Simulation summary

[r2SCAN meta-GGA] SrMg2Sb2 (P-3m1), +2% biaxial strain in the (0001) plane, other dimensions held: calculated Eg = 1.3 eV
[DFT (PBE)] rock-salt CaS (Fm-3m): hole eff. mass (directional harmonic avg.) = 0.506 m_0, GH = 39.41 GPa, isotropic Young's modulus in the Voigt–Reuss–Hill (VRH) scheme = 96.14 GPa, elastic stiffness constant C11 = 123.7 GPa, elastic stiffness constant C12 = 23.89 GPa
[DFT (PBEsol)] RbK4BH4 (Pmmn, No. 59): V/N = 37 Å^3/atom
[evGW0] Na2MgC4 (P-4m2, No. 115): calculated Eg = 7.2 eV
[r2SCAN meta-GGA] xenotime-type LuAsO4, lattice fixed to that of LuVO4: conduction-band effective mass = 0.42 m_0
[PET-OMAD-S (machine-learned potential)] B3P2N (Imm2, No. 44): K0 = 202 GPa
[DFT (PBEsol)] BAl2As2Sb (I-4m2, No. 119): ρ = 4.327 g/cm³, average nearest-neighbor distance = 2.360 angstrom, a = 3.878 angstrom, c lattice constant = 17.17 angstrom, B-site bond length averaged over the 4 nearest neighbours = 2.233 angstrom
[r2SCAN meta-GGA] Na2Th2P3F (R3m, No. 160): calculated Eg = 1.3 eV
[DFT (PBE)] LiSr(O2)3 (Pm-3): ρ = 3.39 g/cm³, formation energy with respect to competing phases = 121 meV per atom, E_coh = 3.68 eV per atom, total DOS at the Fermi energy = 0.69 per eV per atom
[SevenNet-0 (machine-learned potential)] HfWN (P3m1, No. 156): V/N = 14 Å^3/atom
[anisotropic Eliashberg theory in PBEsol] Hf3Si2 (P4/mbm, No. 127): superconducting transition temperature from anisotropic Eliashberg theory = 0.3 K
[DFT (PBEsol)] hexagonal NiSb: (ρλ)_ab = 9.252 10⁻¹⁶ Ω m², ρ0 × λ (∥ c) = 10.20 10⁻¹⁶ Ω m²
[r2SCAN meta-GGA] NdMg6Pt3 (P-6m2, No. 187): ρ = 7.04 g/cm³, total DOS at the Fermi energy = 0.391 per eV per atom
[r2SCAN meta-GGA] Mn2GeSiTe6 (P31m): ρ = 5.40 g/cm³, formation energy with respect to competing phases = 3 meV per atom, E_coh = 3.15 eV per atom, total DOS at the Fermi energy = 0.45 per eV per atom
[r2SCAN meta-GGA] GaBAs2 (R3m): V/N = 18 Å^3/atom
[HSE06 hybrid DFT] MgCdSn2O6 (R3): calculated smallest direct band-gap energy Eg,dir = 3.25 eV, ρ = 6.54 g/cm³, formation energy with respect to competing phases = 47 meV per atom
[PET-OMAD-S (machine-learned potential)] Ni2RuGa3 (P-3m1) (remark: doubtful: the cell and its end members may not have kept one structure): mixing energy relative to RuGa and NiGa in the Pm-3m structure = 5.226 meV per atom
[r2SCAN+rVV10] NaCuPdO2 (Imma, No. 74): ρ = 5.24 g/cm³, formation energy with respect to competing phases = 97 meV per atom, E_coh = 3.95 eV per atom
[a learned potential, quasi-harmonic to first order, on a structure that the potential relaxed and DFT didn't] epsilon-FeO(OH): αc (300 K, MLIP) = 6.1 ppm/K; vs experiment: linear thermal expansion coefficient = 8.7 10⁻⁶/K (give or take 2.3, at 300 K, by x-ray diffraction under pressure)
[r2SCAN meta-GGA] CsHfO(BO3) (P-62m, No. 189): magnetization M = 0.0 μB/atom
[r2SCAN meta-GGA] CsAu2F7 (Aea2): V/N = 19 Å^3/atom
[r2SCAN meta-GGA] BaSeO3 (P21/m): magnetization M = 0.0 μB/atom
[r2SCAN+rVV10] TaCoSi (Pnma): magnetization M = 0.0 μB/atom
[r2SCAN meta-GGA] PbNiO3 (Pnma, No. 62): ρ = 9.33 g/cm³, formation energy with respect to competing phases = 14 meV per atom, E_coh = 4.27 eV per atom, total DOS at the Fermi energy = 0.11 per eV per atom
[PBEsol+DMFT at 600 K] orthorhombic CuGeO3, double counting: following, kelvin: 600: magnetic-ion character at the poorer band edge in DMFT, set to 0 if gapless or if a wide band determines the gap = 0.0 %
[rev-vdW-DF2] SnNbS2 (P63/mmc, No. 194): ρ = 5.46 g/cm³, formation energy with respect to competing phases = -34 meV per atom, total DOS at the Fermi energy = 0.29 per eV per atom; vs experiment: density = 5.51 g/cm³ (X-ray density, X-ray powder diffraction)
[r2SCAN meta-GGA] NaZnMnI5 (R3): maximum local magnetic moment = 4.37 μB, magnetization = 0.00 T, E(lowest non-FM order) − E(FM) = -1 meV per magnetic atom
[DFT (PBEsol)] YSc3B8 (P6/mmm, No. 191): polycrystalline transverse sound velocity = 6.730 km s⁻¹, θD^el = 1007 K
[DFT (PBEsol)] trigonal Mg3Sb2, pressurized to 4 GPa: ΔV/V0 = -7.246 %
[r2SCAN+D3(BJ)] HfSnSe4 (P2/m), sheet, 2 layers: cleavage energy Ecl = 0.3 J/m²
[DFT (PBE)] Ge3SiO8 (Cmmm, No. 65), Si-site Sb (Sb_Si), site fraction 1/4 (remark: doubtful): substitution energy E_sub = 5.6 eV
[r2SCAN meta-GGA] BaHf(BO3)2 (R-3, No. 148): electronic dielectric constant = 3.19, min. optical phonon freq. (Γ point) = 76 cm^-1, maximum zone-center phonon frequency with LO-TO splitting = 1406 cm^-1